{"compound": "B1 In3 N2 P2", "space_group": "P-4m2", "system": "-1.5% (001) biaxial strain", "method": "hybrid DFT (HSE06)", "frequency of the lowest Γ-point optical mode (negative values denote imaginary frequencies) [1/cm]": 73.51}
{"compound": "Ni6InBi intermetallic", "space_group": "P4/mmm", "method": "DFT (r2SCAN)", "total spin magnetization with SOC [μB per formula unit]": 0.27}
{"compound": "magnesium mercury sulfide (MgHg4S5)", "space_group": "P3m1", "method": "MACE-MPA-0 (machine-learned potential)", "average volume per atom [Å3/atom]": 26}
{"compound": "holmium nickel antimonide (HoNiSb)", "space_group": "F-43m", "method": "hybrid DFT (HSE06)", "remark": "4f levels left out", "calculated E_g^dir [eV]": 1.54}
{"compound": "antifluorite Be2B", "space_group": "Fm-3m", "method": "revPBE", "average volume per atom [Å3/atom]": 8, "measured": "volume = 8.49 Å³/atom (diffraction)"}
{"compound": "Sr6AgZn intermetallic", "space_group": "I4/mmm", "method": "DFT (r2SCAN)", "average volume per atom [Å3/atom]": 42}
{"compound": "Mg2Pd8Si", "space_group": "Immm", "method": "DFT (r2SCAN)", "electric field gradient V_zz at Mg [×10²¹ V/m²]": -0.34, "asymmetry parameter η of the Mg EFG tensor": 0.18, "magnitude of the Mg quadrupole coupling constant [MHz]": 1.64, "Mg NQR frequency ν_NQR (highest line) [MHz]": 0.488, "electric field gradient V_zz at Si [×10²¹ V/m²]": 4.22, "asymmetry parameter η of the Si EFG tensor": 0.23}
{"compound": "cobalt hydroxybromide (Co2(OH)3Br)", "space_group": "C2/m", "method": "r2SCAN+U", "rms vibrational amplitude of H in the a direction at 298 K [Å]": 0.179, "rms displacement of H along the b axis at 298 K [Å]": 0.160, "r.m.s. amplitude of thermal vibration of H along the c-axis at T = 298 K [Å]": 0.173, "rms vibrational amplitude of Br in the a direction at 298 K [Å]": 0.096, "rms displacement of Br along the b axis at 298 K [Å]": 0.113, "r.m.s. amplitude of thermal vibration of Br along the c-axis at T = 298 K [Å]": 0.101}